Computed values

* LaBi3Ti3O12 (space group Pc): DFT (r2SCAN) formation energy -2.65 eV per atom
* YMg0.233Au0.767 (space group Pm-3m), random alloy: DFT (r2SCAN) formation energy -0.74 eV per atom
* Ca3SiO5 (space group P63mc): DFT (r2SCAN) formation energy -3.27 eV per atom; vs observed: Ca3SiO5 (phase not stated): formation enthalpy -688.4 kcal/mol (298 K)
* huntite-type NdGa$_3$B$_4$O$_{12}$: DFT (r2SCAN) formation energy -2.58 eV per atom
* Sr4Ni2Pt6Si7Ge (space group I-42m): DFT (r2SCAN) formation energy -0.86 eV per atom
* AlAgSr (space group Pmma, No. 51): DFT (r2SCAN) formation energy -0.30 eV per atom
* ZnLiGe (space group Pnma, No. 62), NSP calculation: DFT (r2SCAN) formation energy -0.21 eV per atom
* TaB (space group Cmcm, No. 63): DFT (r2SCAN) formation energy -0.88 eV per atom
* ScK$_2$SbTe$_3$S (space group Pm, No. 6): r2SCAN+rVV10 (remark: doubtful: it includes the strain energy of another functional's geometry) formation energy -1.13 eV per atom
* Bi$_2$Ni$_2$LaMg (space group P-3m1, No. 164): hybrid DFT (HSE06) formation energy -0.52 eV per atom
* calcite-type VBO$_3$: DFT (PBE) formation energy -2.30 eV per atom
* ZrRuAl2 (space group P4/mmm): DFT (r2SCAN) formation energy -0.63 eV per atom
* AuHf$_2$ (space group I4/mmm, No. 139): DFT (PBEsol) formation energy -0.45 eV per atom
* GaInAsP (space group P-4m2, No. 115): DFT (r2SCAN) formation energy -0.41 eV per atom
* VBaOF$_4$ (space group Fdd2, No. 43): r2SCAN+U formation energy -3.49 eV per atom
* Ga$_2$Tl$_2$SSe$_3$ (space group R3m, No. 160): HSE06+D3(BJ) (remark: doubtful: it includes the strain energy of another functional's geometry) formation energy -0.41 eV per atom
* SnMnAg$_2$S$_4$ (space group I-4, No. 82): DFT (r2SCAN) formation energy -0.53 eV per atom
* AlGaAgRu (space group F-43m, No. 216): r2SCAN+D3(BJ)-ATM formation energy -0.16 eV per atom
* MnZrSe3 (space group P21/m): r2SCAN+rVV10 formation energy -1.26 eV per atom
* C14 Ru$_2$Gd: AM05 formation energy -0.20 eV per atom; vs observed: formation enthalpy -65.1 kJ/mol (powder, direct synthesis calorimetry)
* InMg$_3$Ba$_2$ (space group R-3m, No. 166): hybrid DFT (HSE06) formation energy -0.23 eV per atom
* PdAgCo$_4$ (space group P4/mmm, No. 123): SCAN (remark: doubtful: it includes the strain energy of another functional's geometry) formation energy 0.13 eV per atom
* Ga$_5$ZnSc (space group P4/mmm, No. 123): DFT (r2SCAN) formation energy -0.21 eV per atom
* Yb$_8$Si$_{11}$ (space group Imm2, No. 44): DFT (r2SCAN) formation energy -0.65 eV per atom